First-principles data

Q: What does r2SCAN give for RuNiGe in #8?
A: The cell volume per atom is 12.8 Å³ per atom.

Q: What does PBE0 give for Sn_Mg in CaTi2O4-type magnesium aluminum oxide (1 out of 6)?
A: The computed largest eigenvalue gap in the neighborhood of the Fermi level is 4.317 eV and the computed HOMO-LUMO gap is 4.317 eV.

Task: estimate the r2SCAN result for Ir₃NiO₆ in #10.
Answer: minimum iridium–oxygen bond distance d_min 1.86 Å and minimum nickel–oxygen bond distance d_min 2.10 Å

Q: What does optB88-vdW give for Ag2LiRhH6 in P-3m1?
A: The directional harmonic mean hole mass ⟨1/m_h*⟩⁻¹ is 0.574 m_e, the arithmetic mean of the Voigt and Reuss shear moduli is 7.12 GPa, the E_VRH is 20.04 GPa, the stiffness matrix element C11 is 66.88 GPa, the stiffness matrix element C12 is 56.41 GPa and the stiffness matrix element C13 is 9.33 GPa.

Task: estimate the r2SCAN result for Bi₃Sr₆IBr₂ in #12.
Answer: cell volume per atom 39.2 Å³ per atom

Q: What does r2SCAN+rVV10 give for CrTi2S6 in C2/m?
A: The minimum titanium–sulfur bond distance d_min is 2.36 Å and the minimum chromium–sulfur bond distance d_min is 2.37 Å.

Task: estimate the r2SCAN result for Co₁₂Ba₂Si₇ in #174.
Answer: ω_p 1.83 eV, RMS Fermi velocity 1.62 ×10⁵ m/s, ρ_0λ product 26.8 ×10⁻¹⁶ Ω m², lowest plasma frequency ω_p 1.45 eV, maximum plasma frequency 2.41 eV and ρ × λ (best axis) 16.4 ×10⁻¹⁶ Ω m²

Task: estimate the r2SCAN result for NpLa₂N₄ in #55.
Answer: cell volume per atom 16.0 Å³ per atom

Task: estimate the r2SCAN with spin–orbit coupling result for C₁₉H₁₄FNO₂ in #2.
Answer: SOC-corrected r2SCAN band gap 2.58 eV

Task: estimate the r2SCAN with HSE06 band edges result for I_Se in cubic ruthenium diselenide.
Answer: ε(0/+) − E_v 1.25 eV and E_c − ε(0/+) 0.01 eV

Task: estimate the HSE06+D3 result for InBi₃S₆ in #11.
Answer: computed direct gap E_g^dir 1.77 eV, computed band gap with SOC 1.34 eV, theoretical density 6.78 g/cm^3 and energy relative to competing phases 45 meV per atom

Task: estimate the HSE06 result for IrZnSrO₅ in #15.
Answer: computed bandgap energy 1.47 eV

Task: estimate the r2SCAN+rVV10 result for non-crystalline SiBYON (17.7 at.% Si, 13 at.% B, 11.3 at.% Y, 30.1 at.% O and 27.8 at.% N) (remark: a learned potential made the glass).
Answer: density (d) 3.447 g/cm^3, Young's modulus 115.515 GPa, ⟨CN_cation⟩ 4.328, bond length averaged over all bonds 1.904 Å and formation energy -2.176 eV atom⁻¹

Q: What does r2SCAN with spin–orbit coupling give for WLa₂C₃ in #64?
A: The VB spin splitting is 0.00 meV, the linear-in-k valence-band spin-splitting parameter is 0.00 eV Å, the spin splitting of the conduction band is 0.00 meV and the SOC-induced spin-splitting parameter α (conduction band) is 0.00 eV Å.

Task: estimate the r2SCAN with HSE06 band edges result for O vacancy in Sc2W3O12 in Pbcn (site 8d at 0.24 0.32 0.49, in the growth that favours it most).
Answer: defect formation enthalpy with the Fermi energy at midgap 1.41 eV

Task: estimate the r2SCAN result for In₂NiSr in #63.
Answer: computed bandgap energy 0.00 eV

Q: What does r2SCAN+rVV10 give for AgCu₃Ba₂Sb₄ in #115?
A: The mean ε2 over 800–2500 nm (interband only, no Drude term) is 15.

Task: estimate the HSE06 result for Ir₇Ag₃S₁₂ in #162 (ISPIN = 1).
Answer: theoretical density 8.17 g/cm^3

Q: What does r2SCAN give for BeCaBaSb₂ in #36 (P = 0.5 GPa)?
A: The lowest ω_opt(Γ) (< 0 if imaginary) is 54.65 1/cm.

Task: estimate the r2SCAN result for crystalline Nb₃W on a ZrO₂ substrate, with 4.5 O/nm² at the interface (remark: a learned potential made the glass; this method failed its lab check).
Answer: effective work function (EWF) 3.778 eV

Q: What does HSE06 with spin–orbit coupling give for holes in Cu₃La₃Sb₄ in #220?
A: The highest power factor normalised by the relaxation time at room temperature is 8.9 ×10¹⁰ W/(m K² s), the highest power factor normalised by the relaxation time at 600 K is 21 ×10¹⁰ W/(m K² s) and the highest power factor normalised by the relaxation time at 900 K is 34 ×10¹⁰ W/(m K² s).

Q: What does r2SCAN+U give for K₂CrCl₅·H₂O in #62?
A: The magnetization M is 0.00 Bohr magnetons per atom.

Q: What does r2SCAN+SOC give for Zr₆C₂B in #162 (in the Zr₆C₂N lattice)?
A: The computed bandgap energy is 0.00 eV.

Task: estimate the r2SCAN result for CuTbSi in #194.
Answer: optical absorption per unit volume of a small spherical particle in water between 400 and 700 nm 22 μm²/μm³ and optical absorption per unit volume of a small spherical particle in water between 700 and 1350 nm 4.7 μm²/μm³

Q: What does r2SCAN give for SnInRu in #129?
A: The average partial charge on ruthenium by Bader partitioning is -0.70 e, the average partial charge on indium by Bader partitioning is 0.45 e and the average partial charge on tin by Bader partitioning is 0.25 e.

Task: estimate the AM05 result for In₂Bi₂SrO₇ in #155.
Answer: mean electronic dielectric constant ε_∞ 3.888, long-wavelength index of refraction (isotropic average) 1.972 and linear birefringence (e-ray index minus o-ray index) -0.169

Task: estimate the r2SCAN result for DyTmO₄H₂ in #6.
Answer: effective mass of holes in the a direction 0.88 m_e, hole effective mass along the b axis 1.4 m_e and out-of-plane hole effective mass (⊥ ab) 16 m_e

Q: What does r2SCAN+rVV10 give for Al₃NiRhPt in #99 (+2.4% strain along [110], no Poisson relaxation)?
A: The N(E) within ~0.2 eV of E_F is 0.371 states/eV per atom, the ΔE vs. the undeformed cell is 7.192 meV per atom and the uniaxial stress σ (positive in tension) is 7.069 GPa.

Experimentally, CaTiO3 (Pnma) has a formation enthalpy of -1661 kJ/mol (298 K, Kubaschewski's thermochemical tables).
Q: What does LDA give for calcium titanium oxide in #127?
A: The formation energy is -3.51 eV atom⁻¹.

Q: What does HSE06 give for Sc₂Ca₃O₆ in #139?
A: The electron effective mass m* is 1.42 m_e.

Task: estimate the r2SCAN result for RuCePN in #129.
Answer: magnetization M 0.00 Bohr magnetons per atom

Q: What does HSE06 give for Nᵢ in non-crystalline Al₂SiO₅ (arithmetic mean over sites) (remark: this method failed its lab check; a learned potential made the glass; HSE06 spreads holes too much in silica)?
A: The ε(0/+) − E_v is 1.83 eV, the E_c − ε(0/+) is 3.90 eV, the ε(−/0) − E_v is 2.97 eV, the E_c − ε(−/0) is 2.76 eV, the ε(2−/−) − E_v is 3.37 eV and the E_c − ε(2−/−) is 2.36 eV.